DFT results

* rhombohedral InNi2Ba (space group R-3m): r²SCAN (remark: metallic, and in good metals electrons carry most of the heat) bulk-to-shear modulus ratio 2.79, longitudinal sound velocity vL 3.68 km s⁻¹, S-wave velocity VS 1.81 km s⁻¹, average acoustic velocity 2.03 km s⁻¹, ΘD 212 K, minimum phonon thermal conductivity 0.50 W/(m·K)
* hexagonal niobium digermanide (space group P6222), isolated V solute atom: r²SCAN (remark: it replaces Nb) ΔH_sol at saturation 0.43 eV, misfit volume ΔV -3.9 Å³ per solute atom, impurity moment μ_imp 0.9 Bohr magnetons
* monoclinic MoLa2LiO6 (space group P21/c): r2SCAN+U volume per atom 12.6 Å³/atom [expt.: volume 12.54 Å³/atom (295 K, diffraction)]
* orthorhombic PaFr3Te4 (space group Cmmm): r2SCAN+rVV10 energy above the convex hull 26 meV per atom, density 6.05 g/cm³, spin-orbit-corrected formation energy per atom -1.148 eV/atom
* monoclinic VFe2Te3 (space group P21/m): HSE computed electronic band gap 0.00 eV
* monoclinic Nb4TiBa3O15 (space group Pc): r2SCAN, static, by perturbation theory zero-frequency NLO coefficient d for co-polarized fields, maximized over direction 16.68 pm/V, static Kurtz–Perry coefficient dKP 11.90 pm/V
* film of ScAl3(100) [Pm-3m] on Sc2Se3(111) [Fddd]: r2SCAN+rVV10 (remark: this method failed a lab check: work of separation) separation work 0.88 J/m2
* BaIn2O4 (space group Pnma), at 300 K: r²SCAN median group velocity vg of the heat carriers in the direction of maximum thermal conductivity 2.0 km s⁻¹, median phonon scattering time for heat-carrying modes in the direction of best heat conduction 6.9 ps
* rhombohedral Ga7Se10 (space group R32), I atom occupying a Se lattice site (I_{Se}), Wyckoff position 9d at (0.59, 0, 0): HSE (+/-) level relative to the valence band maximum 2.02 eV, (+/-) level's depth below the conduction band minimum 0.54 eV
* orthorhombic Hg2Mg2S3Te (space group Cmmm): GGA-PBEsol density 6.618 g/cm³, mean nearest-neighbour (NN) spacing 2.703 Å, lattice parameter along the a axis 7.780 Å, lattice parameter b 11.27 Å, c-axis length 3.855 Å, average of the 6 shortest interatomic distances from the Hg site 2.767 Å
* tetragonal LiNa2PSe4 (space group I-4): r2SCAN+rVV10 ab-plane effective electron mass 0.77 m₀, electron effective mass me* along the c direction 0.61 m₀
* monoclinic Pt4Pd3Ta2 (space group C2/m): r²SCAN electron occupation of the 5d subshell per tantalum atom 3.7, normalized first moment of the occupied Ta 5d projected density of states about EF -3.34 eV, electron occupation of the 4d subshell per palladium atom 9.2, normalized first moment of the occupied Pd 4d projected density of states about EF -3.29 eV, electron occupation of the 5d subshell per platinum atom 8.9, normalized first moment of the occupied Pt 5d projected density of states about EF -3.67 eV
* monoclinic Rh2Ti2SbAs (space group Pm), S atom occupying an As lattice site (S_{As}), Wyckoff position 1b at (0.12, 0.5, 0.87), most favourable chemical potential limit for the defect: r2SCAN with HSE06 band edges formation energy (charge +1, Fermi level at VBM) 0.76 eV, formation energy (charge 0, Fermi level at VBM) 2.24 eV
* hexagonal Sn2PtIrMg4 (space group P-6m2): r²SCAN (remark: metallic, and in good metals electrons carry most of the heat) bulk-to-shear modulus ratio 2.01, longitudinal sound velocity vL 4.61 km s⁻¹, S-wave velocity VS 2.52 km s⁻¹, average acoustic velocity 2.81 km s⁻¹, ΘD 312 K, minimum phonon thermal conductivity 0.75 W/(m·K)
* Nb4Rh (space group I4/m): r²SCAN density 9.208 g/cm³, mean nearest-neighbour (NN) spacing 2.796 Å, lattice parameter along the a axis 7.183 Å, c-axis length 3.317 Å, average of the 8 shortest interatomic distances from the Nb site 2.813 Å
* rhombohedral Al5PdCu4O10 (space group R-3m), double counting: following, bands: pbesol, kelvin: 600: PBEsol+DMFT at 600 K, paramagnetic PM-state E_gap (DMFT) 0.0 eV, DMFT mass enhancement 1.06, coefficient of the T-linear electronic heat capacity per formula unit in DMFT 25.0 mJ/(mol K²), largest long-lived local moment along one axis in paramagnetic DMFT 0.22 Bohr magnetons, largest unscreened (instantaneous) local moment along one axis within DMFT 0.74 Bohr magnetons
* orthorhombic SnPd3Sr4 (space group Pmm2): r²SCAN electric field gradient Vzz at Sn 8.16 ×10²¹ V/m², Sn-site field-gradient asymmetry parameter 0.82
* Tl9GdTe6 (space group I4/m): r2SCAN+rVV10 computed minimum direct energy gap 0.94 eV, bandgap calculated with spin–orbit coupling (SOC) 0.44 eV
* cubic Cs3Sb (space group Fm-3m): r2SCAN+rVV10 shear elastic modulus 6 GPa, modulus of elasticity in tension 15 GPa
* monoclinic Cs2PO4 (space group P21/m): r2SCAN+rVV10 shifted to the HSE06 gap refractive index at 589 nm for light polarized along b 1.54, refractive index for 589 nm light polarised at an angle of 23° to the a-axis 1.55, n (λ = 589 nm, E at 43° to c) 1.71
* cubic Sc3Te3Se (space group I4132): r2SCAN+rVV10 bulk modulus 53 GPa
* trigonal Ga3Sr3SbSi2O14 (space group P321), free holes: HSE06 with spin–orbit coupling (remark: The holes are so heavy that they may hop rather than move in bands, which the calculation assumes) Seebeck coefficient at 600 K and a carrier concentration of 1e+18 cm⁻³ 840 μV/K, Seebeck coefficient at 600 K and a carrier concentration of 1e+19 cm⁻³ 641 μV/K, Seebeck coefficient at 600 K and a carrier concentration of 1e+20 cm⁻³ 443 μV/K, Seebeck coefficient at 600 K and a carrier concentration of 1e+21 cm⁻³ 244 μV/K
* orthorhombic ZrCu2Rb2Te4 (space group C222), neutral missing Cu atom (v_{Cu}), at the Cu-rich extreme: r2SCAN+rVV10 formation energy 0.87 eV
* Ta5Ge3 (space group I4/mcm): r²SCAN vibrational contribution to the free energy at 50 K 31 meV per atom, vibrational contribution to the free energy at 100 K 27 meV per atom, vibrational contribution to the free energy at 200 K 9 meV per atom, vibrational contribution to the free energy at 298 K -21 meV per atom, vibrational contribution to the free energy at 600 K -154 meV per atom, vibrational contribution to the free energy at 1000 K -390 meV per atom